Computed values

DFT-r2SCAN run on Y6GaSe5 (C2/m) finished: second-order elastic constant C44 = 63.2 GPa, second-order elastic constant C55 = 63.5 GPa, second-order elastic constant C66 = 47.5 GPa, second-order elastic constant C15 = -21.2 GPa, second-order elastic constant C25 = 21.1 GPa, second-order elastic constant C35 = 0.5 GPa
DFT-r2SCAN run on antifluorite Na2S (Fm-3m) finished: second-order elastic constant C11 = 58.0 GPa, second-order elastic constant C12 = 17.3 GPa, second-order elastic constant C44 = 19.3 GPa [lab value: C11 = 81.4 GPa (antifluorite), C12 = 33.4 GPa (antifluorite), C44 = 21.3 GPa (antifluorite)]
DFT-r2SCAN run on Tb2Al3Si2 (C2/m, No. 12) finished: second-order elastic constant C11 = 195 GPa, second-order elastic constant C12 = 53.4 GPa, second-order elastic constant C13 = 30.8 GPa, second-order elastic constant C22 = 173 GPa, second-order elastic constant C23 = 64.6 GPa, second-order elastic constant C33 = 171 GPa
DFT-r2SCAN run on Hf2Zn2Sn (Cmmm) finished: second-order elastic constant C11 = 207 GPa, second-order elastic constant C12 = 66.3 GPa, second-order elastic constant C13 = 90.5 GPa, second-order elastic constant C22 = 221 GPa, second-order elastic constant C23 = 78.8 GPa, second-order elastic constant C33 = 178 GPa
r2SCAN+rVV10 run on C28H40O2 (P-1, No. 2) finished: second-order elastic constant C11 = 18.1 GPa, second-order elastic constant C12 = 12.3 GPa, second-order elastic constant C13 = 4.5 GPa, second-order elastic constant C22 = 21.0 GPa, second-order elastic constant C23 = 2.0 GPa, second-order elastic constant C33 = 22.6 GPa
DFT-r2SCAN run on LuNi2B2C (I4/mmm, No. 139) finished: second-order elastic constant C11 = 305 GPa, second-order elastic constant C12 = 173 GPa, second-order elastic constant C13 = 135 GPa, second-order elastic constant C33 = 337 GPa, second-order elastic constant C44 = 61.8 GPa, second-order elastic constant C66 = 155 GPa [lab value: C11 = 293.9 GPa (77 K, ultrasonic phase method), C12 = 163.4 GPa (77 K, ultrasonic phase method), C33 = 306.8 GPa (77 K, ultrasonic phase method), C44 = 59.7 GPa (77 K, ultrasonic phase method), C66 = 157.1 GPa (77 K, ultrasonic phase method)]
DFT-r2SCAN run on La2Ni2Ag (Cmmm, No. 65) finished: second-order elastic constant C11 = 86.8 GPa, second-order elastic constant C12 = 54.2 GPa, second-order elastic constant C13 = 55.0 GPa, second-order elastic constant C22 = 89.3 GPa, second-order elastic constant C23 = 44.7 GPa, second-order elastic constant C33 = 96.6 GPa
DFT-r2SCAN run on VPt6Al (P4/mmm) finished: second-order elastic constant C11 = 360 GPa, second-order elastic constant C12 = 197 GPa, second-order elastic constant C13 = 199 GPa, second-order elastic constant C33 = 358 GPa, second-order elastic constant C44 = 118 GPa, second-order elastic constant C66 = 122 GPa
r2SCAN+rVV10 run on FeZr6Br14 (Cmce, No. 64) finished: second-order elastic constant C11 = 49.6 GPa, second-order elastic constant C12 = 9.7 GPa, second-order elastic constant C13 = 16.6 GPa, second-order elastic constant C22 = 37.6 GPa, second-order elastic constant C23 = 18.3 GPa, second-order elastic constant C33 = 41.1 GPa
DFT-r2SCAN run on V2FeRu3 (P4/mmm) finished: second-order elastic constant C11 = 386 GPa, second-order elastic constant C12 = 188 GPa, second-order elastic constant C13 = 176 GPa, second-order elastic constant C33 = 371 GPa, second-order elastic constant C44 = 112 GPa, second-order elastic constant C66 = 124 GPa
DFT-r2SCAN run on GdZnSbO (P4/nmm, No. 129) finished: second-order elastic constant C11 = 165 GPa, second-order elastic constant C12 = 31.6 GPa, second-order elastic constant C13 = 40.9 GPa, second-order elastic constant C33 = 102 GPa, second-order elastic constant C44 = 17.5 GPa, second-order elastic constant C66 = 32.8 GPa
DFT-r2SCAN run on Ca2AgSn8 (P4/mmm) finished: second-order elastic constant C11 = 66.9 GPa, second-order elastic constant C12 = 36.9 GPa, second-order elastic constant C13 = 46.4 GPa, second-order elastic constant C33 = 59.6 GPa, second-order elastic constant C44 = 7.0 GPa, second-order elastic constant C66 = 24.0 GPa
DFT-r2SCAN run on WMoNi6 (Pmm2, No. 25) finished: second-order elastic constant C44 = 108 GPa, second-order elastic constant C55 = 77.6 GPa, second-order elastic constant C66 = 68.9 GPa
DFT-r2SCAN run on MgPd6In5 (Cmmm) finished: second-order elastic constant C44 = 62.7 GPa, second-order elastic constant C55 = 61.5 GPa, second-order elastic constant C66 = 16.8 GPa
DFT-r2SCAN run on Nb2Rh2InSb (I-42d) finished: second-order elastic constant C11 = 254 GPa, second-order elastic constant C12 = 124 GPa, second-order elastic constant C13 = 125 GPa, second-order elastic constant C33 = 252 GPa, second-order elastic constant C44 = 69.3 GPa, second-order elastic constant C66 = 70.0 GPa
DFT-r2SCAN run on NaZn2(HPO4)(PO4) (P-1, No. 2) finished: second-order elastic constant C11 = 98.2 GPa, second-order elastic constant C12 = 30.6 GPa, second-order elastic constant C13 = 30.6 GPa, second-order elastic constant C22 = 75.0 GPa, second-order elastic constant C23 = 30.4 GPa, second-order elastic constant C33 = 64.8 GPa